Computed values

Formula; Space group; System; experiment; Method; Remark; Result
cubic antiperovskite BiSr₃N; -; -; band gap = 0.89 eV (powder, diffuse reflectance); DFT-HSE06; -; theoretical band-gap energy 0.92 eV
PtNa₂H₆; Fm3̄m; cadmium incorporated on the sodium sublattice (CdNa), chemical potentials set by the host's decomposition products; -; r2SCAN with HSE06 band edges; further charges may be stable; "formation energy (charge +1, Fermi level at VBM) -1.07 eV; formation energy (charge 0, Fermi level at VBM) 2.57 eV; formation energy (charge -1, Fermi level at VBM) 7.97 eV"
ZnTeO₄; P2/c; T = 600 K; -; DFT-r2SCAN; -; "frequency below which phonons contribute 50% of κL 73 cm⁻¹; frequency below which phonons contribute 90% of κL 382 cm⁻¹"
Ir₃Tm₅; P6₃/mcm; -; -; DFT-r2SCAN; -; "unscreened free-electron (Drude) plasma energy 2.40 eV; lowest plasmon frequency 13.42 eV; plasmonic figure of merit −ε′/ε″ at 633 nm 0.18; total solar absorptance of an opaque surface 41 %; light transmittance τv of a 10 nm layer 25 %; energy width ΔE of the hyperbolic window 0.00 eV"
YRb₂CsF₆; C2/m; -; -; DFT-r2SCAN; -; "energy above the convex hull 32 meV atom⁻¹; E_coh per atom 4.70 eV/atom; density 3.76 g/cm³"
Zn₂Ag₂Y; I4/mmm; -; -; DFT-r2SCAN; -; "abs(CQ) for Zn 4.74 MHz; Zn NQR frequency ν_NQR (highest line) 1.42 MHz"
ZrSnGe₂O₈; P4̄2m; -; -; TASK; doubtful; reciprocal of the direction-averaged inverse hole effective mass 1.587 m_0
Sn2BiNbO6; R3; +1.5% uniaxial strain along [11-20]; -; LC-ωPBE; -; theoretical minimum vertical band gap 7.970 eV